r2SCAN+rVV10 predicts that Na2PbInCl5 (Cmc21) has a formation energy of -1.57 eV atom⁻¹.
r²SCAN predicts that orthorhombic TiNb2Bi (Cmcm, no. 63) has a d ln μ/d ln V of the magnetic moment μ of 3.70 and a bulk modulus (K) of 110 GPa.
HSE06 with spin–orbit coupling predicts that holes in PbSe3 (P21/m) has a thermopower S with 1e+18 carriers/cm³ at 900 K of 115 μV K⁻¹, a thermopower S with 1e+19 carriers/cm³ at 900 K of 227 μV K⁻¹, a thermopower S with 1e+20 carriers/cm³ at 900 K of 269 μV K⁻¹ and a thermopower S with 1e+21 carriers/cm³ at 900 K of 102 μV K⁻¹.
In the lab, Ba3SnO (Pm-3m) shows a volume of 32.34 Å³/atom (diffraction). r2SCAN+rVV10 gives cubic antiperovskite Ba3SnO an average volume per atom of 32.1 Å^3/atom.
r2SCAN+rVV10 gives rhombohedral K3USb3Se8 (R-3m, no. 166) an electron eff. mass (ab plane) of 1.1 mₑ and a c-axis electron effective mass of 7.2 mₑ.
HSE predicts that orthorhombic CsK2LiGe2Si2 (P2_12_12_1, no. 19) has a calculated E_g^dir of 2.01 eV and a calculated band gap with SOC of 1.95 eV.
r2SCAN with HSE06 band edges gives v_In in orthorhombic Ca3InP3 (Pnma, no. 62) (defect formation energy minimized over growth conditions) (remark: further charges may be stable) a formation energy (E_F = E_g/2) of 1.96 eV.
HSE gives O_P in chalcopyrite InGaP2 (remark: further charges may be stable) a transition level ε(+/−) measured from the VBM of 1.20 eV and a transition level ε(+/−) measured down from the CBM of 0.77 eV.